tetragonal tantalum palladium telluride (TaPd₆Te) [P4/mmm], neutral Pd vacancy (next to 8 Pd and 4 Te), 32 atoms per supercell | r²SCAN | near-Fermi-level density of states (DOS, window half-width ≈ 0.4 eV): 0.493 states/eV per atom
orthorhombic intermetallic NbW₄Mo [Amm2] | SOGGA11 | near-Fermi-level density of states (DOS, window half-width ≈ 0.4 eV): 0.451 states/eV per atom
rhombohedral zirconium titanium manganese sulfide (Zr₂TiMnS₆) [R3] | LDA | near-Fermi-level density of states (DOS, window half-width ≈ 0.4 eV): 0.491 states/eV per atom | spin polarization ratio near the Fermi energy: -19.09 % | maximum local spin moment: 3.999 μ_B
phi-Al₁₀Mn₃, Fe incorporated on the Mn sublattice, 1 in every 6 substituted | r²SCAN+rVV10 | near-Fermi-level density of states (DOS, window half-width ≈ 0.4 eV): 0.371 states/eV per atom | spin polarization ratio near the Fermi energy: -14.14 % | total magnetic moment per cell: 10.67 μ_B | maximum local spin moment: 2.147 μ_B
tetragonal intermetallic WPd₃ [I4/mmm], Li incorporated on the Pd sublattice (site 2 of 2), doped with 3.7% lithium | GGA-PBEsol | near-Fermi-level density of states (DOS, window half-width ≈ 0.4 eV): 0.656 states/eV per atom
tetragonal CHfNZr [P4mm], neutral C vacancy (next to 5 Hf and 1 Zr), 48 atoms per supercell | HSE03 | near-Fermi-level density of states (DOS, window half-width ≈ 0.4 eV): 0.221 states/eV per atom
cubic yttrium copper oxide (YCu₃O₄) [Pm3̄n], F incorporated on the O sublattice, 1 in every 16 substituted | v2-sregTM | near-Fermi-level density of states (DOS, window half-width ≈ 0.4 eV): 0.393 states/eV per atom
orthorhombic B₃C₅U₄ [Pmm2] | HSE | near-Fermi-level density of states (DOS, window half-width ≈ 0.4 eV): 0.613 states/eV per atom
cubic intermetallic Ni₃In₇ [Im3̄m], neutral In self-interstitial, 40 atoms per supercell | GGA-PBEsol | near-Fermi-level density of states (DOS, window half-width ≈ 0.4 eV): 0.269 states/eV per atom
La2Pd4InGe3 [P-4m2], neutral Pd-on-Ge antisite (4-fold site), 30-atom cell | OFR2 | near-Fermi-level density of states (DOS, window half-width ≈ 0.4 eV): 0.631 states/eV per atom
monoclinic Ga₆N₂P₃Sb [Pm] | LDA | near-Fermi-level density of states (DOS, window half-width ≈ 0.4 eV): 0.095 states/eV per atom
monoclinic Hf₃S₅Se₅Ti₂ [Cm], -3% equibiaxial strain in (010), other strain components zero | r²SCAN+SOC | near-Fermi-level density of states (DOS, window half-width ≈ 0.4 eV): 0.188 states/eV per atom
monoclinic Ge₂Si₇Sn₃ [Cm] | r²SCAN (remark: doubtful: the average over energy may be far from the value at the Fermi level itself, and can even change the other way) | near-Fermi-level density of states (DOS, window half-width ≈ 0.4 eV): 0.083 states/eV per atom
trigonal intermetallic Ca₃YAl₈ [P3m1] | GGA-PBEsol | near-Fermi-level density of states (DOS, window half-width ≈ 0.4 eV): 0.523 states/eV per atom
trigonal intermetallic Nb₄RuRhAl₆ [P3̄m1] | LDA (VWN) (remark: doubtful: the average over energy may be far from the value at the Fermi level itself, and can even change the other way) | near-Fermi-level density of states (DOS, window half-width ≈ 0.4 eV): 0.617 states/eV per atom
tetragonal intermetallic Y₄Ni₃Bi₈ [P4̄m2], neutral Bi-on-Ni antisite (site 3 of 3), 30 atoms per supercell | GGA-PBEsol (remark: doubtful) | near-Fermi-level density of states (DOS, window half-width ≈ 0.4 eV): 0.500 states/eV per atom
rhombohedral intermetallic PtNi [R3̄m], spin polarization neglected | BEEF-vdW | near-Fermi-level density of states (DOS, window half-width ≈ 0.4 eV): 1.930 states/eV per atom
orthorhombic intermetallic Nb₄Mo₃Rh [Pmmm], W incorporated on the Nb sublattice (next to 4 Mo and 4 Rh), 1 in every 16 substituted | rev-vdW-DF2 | near-Fermi-level density of states (DOS, window half-width ≈ 0.4 eV): 0.705 states/eV per atom
tetragonal strontium ruthenium gallium nitride (Sr₂RuGaN) [P4/mmm], neutral Sr vacancy, 30 atoms per supercell | GGA-PBEsol | near-Fermi-level density of states (DOS, window half-width ≈ 0.4 eV): 0.482 states/eV per atom
cubic H₂Lu | LAK | near-Fermi-level density of states (DOS, window half-width ≈ 0.4 eV): 0.178 states/eV per atom
Sc3Zn4Si2 [P31m], In substituting for Si, 1 in 6 | HSE | near-Fermi-level density of states (DOS, window half-width ≈ 0.4 eV): 0.255 states/eV per atom
TiAu2 [P2/m] | HSE | near-Fermi-level density of states (DOS, window half-width ≈ 0.4 eV): 0.499 states/eV per atom | spin polarization ratio near the Fermi energy: 28.83 % | maximum local spin moment: 1.343 μ_B
Al5N2SbP2 [Cm] | r²SCAN+D4 | near-Fermi-level density of states (DOS, window half-width ≈ 0.4 eV): 0.092 states/eV per atom
tetragonal intermetallic MnPtNi₂ [I4̄m2] | OFR2 (remark: not the ground state) | near-Fermi-level density of states (DOS, window half-width ≈ 0.4 eV): 1.239 states/eV per atom | spin polarization ratio near the Fermi energy: -16.07 % | maximum local spin moment: 3.526 μ_B
rhombohedral zinc copper tin oxide (ZnCuSn₂O₆) [R3] | TASK | near-Fermi-level density of states (DOS, window half-width ≈ 0.4 eV): 0.263 states/eV per atom | spin polarization ratio near the Fermi energy: -99.94 % | maximum local spin moment: 0.683 μ_B
monoclinic intermetallic ZrScRh₁₀ [C2/m] | r²SCAN | near-Fermi-level density of states (DOS, window half-width ≈ 0.4 eV): 1.075 states/eV per atom
tetragonal sodium aluminum silicide (NaAlSi) [P4/nmm], neutral Si-on-Al antisite, 24 atoms per supercell | MS2 | near-Fermi-level density of states (DOS, window half-width ≈ 0.4 eV): 0.113 states/eV per atom
AlB2-type B₂Sc, Ga incorporated on the Sc sublattice, doped with 25% gallium | HSE | near-Fermi-level density of states (DOS, window half-width ≈ 0.4 eV): 0.240 states/eV per atom
HfTaS2Te2 [P3m1], Br substituting for Te (next to 3 Ta), 12.5% Br | LDA | near-Fermi-level density of states (DOS, window half-width ≈ 0.4 eV): 0.444 states/eV per atom
orthorhombic AlCo₂Rh₂Ti₂Zn [Fmm2] | MS-B86bl | near-Fermi-level density of states (DOS, window half-width ≈ 0.4 eV): 0.602 states/eV per atom
tetragonal iron tin silicide (Fe₆SnSi) [P4/mmm], Sb incorporated on the Sn sublattice, 1 in every 4 substituted | r²SCAN | near-Fermi-level density of states (DOS, window half-width ≈ 0.4 eV): 0.697 states/eV per atom | spin polarization ratio near the Fermi energy: -42.87 % | total magnetic moment per cell: 54.01 μ_B | maximum local spin moment: 2.726 μ_B
monoclinic intermetallic CrAu₄ [C2/m], (001)-plane biaxial strain: +4.5% | r²SCAN | near-Fermi-level density of states (DOS, window half-width ≈ 0.4 eV): 0.409 states/eV per atom | frequency of the highest optical mode at Γ in the computed cell: 185.4 cm⁻¹ | maximum local spin moment: 3.934 μ_B | elastic strain energy: 27.98 meV atom⁻¹ | mean biaxial stress (tension positive): 4.786 GPa; vs experimental value: unstrained CrAu4 (Au4X structure, I4/m): ordered moment 3.2 μB (for Cr, literature magnetic measurement)